{"compound": "AgF5Mn", "space_group": "C2/c", "method": "r2SCAN+U", "volume [Å³/atom]": 13.9}
{"compound": "CsH", "space_group": "P6_3/mmc", "experiment": "CsH (Fm-3m): volume 32.40 Å³/atom (diffraction)", "method": "r2SCAN+rVV10", "volume [Å³/atom]": 31.0}
{"compound": "KCeGeSe4", "space_group": "P21", "method": "r2SCAN meta-GGA", "volume [Å³/atom]": 30.2}
{"compound": "Ba3N", "space_group": "P6_3/mcm", "method": "DFT-LDA", "volume [Å³/atom]": 40.3}
{"compound": "Pb2Sc", "space_group": "Cmcm", "method": "r2SCAN meta-GGA", "volume [Å³/atom]": 26.1}
{"compound": "Co8HfNb3", "space_group": "R3m", "method": "r2SCAN meta-GGA", "volume [Å³/atom]": 13.1}
{"compound": "Sr5Mn3O8", "space_group": "F222", "method": "r2SCAN+U", "volume [Å³/atom]": 14.8}
{"compound": "ordered MgSe0.5S0.5", "space_group": "P4/mmm", "method": "DFT (PBE)", "volume [Å³/atom]": 19.4}
{"compound": "ScSnZn", "space_group": "P6_3/mmc", "method": "r2SCAN meta-GGA", "volume [Å³/atom]": 20.6}
{"compound": "antifluorite Li2Se", "space_group": "Fm-3m", "experiment": "volume 18.05 Å³/atom (diffraction)", "method": "r2SCAN meta-GGA", "volume [Å³/atom]": 18.1}
{"compound": "B1 ClNa", "system": "+0.75% biaxial strain in the (001) plane", "experiment": "unstrained ClNa (Fm-3m): volume 22.43 Å³/atom (298 K, diffraction)", "method": "r2SCAN meta-GGA", "volume [Å³/atom]": 22.2}
{"compound": "NNbTa", "space_group": "P3m1", "method": "PET-OMat-S (machine-learned potential)", "volume [Å³/atom]": 13.7}
{"compound": "CrOs3", "space_group": "P6_3/mmc", "method": "r2SCAN meta-GGA", "volume [Å³/atom]": 13.4}
{"compound": "B4Fe2Nb", "space_group": "Immm", "method": "r2SCAN meta-GGA", "volume [Å³/atom]": 8.7}
{"compound": "BiCs2GaI6", "space_group": "Fm-3m", "method": "r2SCAN meta-GGA", "volume [Å³/atom]": 46.8}
{"compound": "CuMn4S8", "space_group": "R-3", "method": "r2SCAN meta-GGA", "volume [Å³/atom]": 18.5}
{"compound": "B2O3", "space_group": "C2", "experiment": "B2O3 (P3121): volume 9.05 Å³/atom (diffraction)", "method": "r2SCAN+rVV10", "volume [Å³/atom]": 11.9}
{"compound": "AlSc2Tc", "space_group": "P4/mmm", "method": "DFT (PBEsol)", "volume [Å³/atom]": 17.7}
{"compound": "wurtzite OZn", "system": "+1.5% biaxial strain in the (0001) plane", "experiment": "unstrained OZn (P63mc): volume 11.90 Å³/atom (298 K, diffraction)", "method": "DFT (PBE)", "volume [Å³/atom]": 12.6}
{"compound": "CaSb2Sn2", "space_group": "P-3m1", "method": "TPSS", "volume [Å³/atom]": 32.2}
{"compound": "AuF6KNi", "space_group": "I-4m2", "method": "r2SCAN+U", "volume [Å³/atom]": 16.1}
{"compound": "AuPb3", "space_group": "Pm-3m", "experiment": "AuPb3 (I-42m): volume 26.27 Å³/atom (diffraction)", "method": "r2SCAN meta-GGA", "volume [Å³/atom]": 27.2}
{"compound": "PbTe2Zn", "space_group": "P3m1", "method": "r2SCAN+rVV10", "volume [Å³/atom]": 31.6}
{"compound": "AlB2-type B2Mg", "space_group": "P6/mmm", "system": "+1.6% uniaxial strain along [0001]", "experiment": "unstrained B2Mg (P6/mmm): volume 9.68 Å³/atom (diffraction)", "method": "CHGNet 0.3.0 (machine-learned potential)", "volume [Å³/atom]": 9.7}
{"compound": "BFO", "space_group": "Pca2_1", "method": "r2SCAN meta-GGA", "volume [Å³/atom]": 9.6}
{"compound": "LiBeAs", "space_group": "P4/nmm", "experiment": "volume 14.57 Å³/atom (diffraction)", "method": "rev-vdW-DF2", "volume [Å³/atom]": 14.3}
{"compound": "ordered Cs0.25K0.75F", "space_group": "Pm-3m", "method": "PET-OMAD-S (machine-learned potential)", "volume [Å³/atom]": 21.2}
{"compound": "BrF8N", "space_group": "Cmc2_1", "method": "r2SCAN+D4", "volume [Å³/atom]": 14.4}
{"compound": "half-Heusler NiSbSc", "system": "at 10 GPa", "method": "DFT (PBEsol)", "volume [Å³/atom]": 17.0}
{"compound": "CuLi2O12Re3", "space_group": "P-1", "method": "r2SCAN meta-GGA", "volume [Å³/atom]": 33.3}
{"compound": "hexagonal CdS", "system": "at 6 GPa", "experiment": "CdS (P63mc) at ambient pressure: volume 25.12 Å³/atom (diffraction)", "method": "PET-OMat-S (machine-learned potential)", "volume [Å³/atom]": 23.9}
{"compound": "Li2MgIn", "space_group": "Fm-3m", "method": "DFT-LDA", "volume [Å³/atom]": 17.4}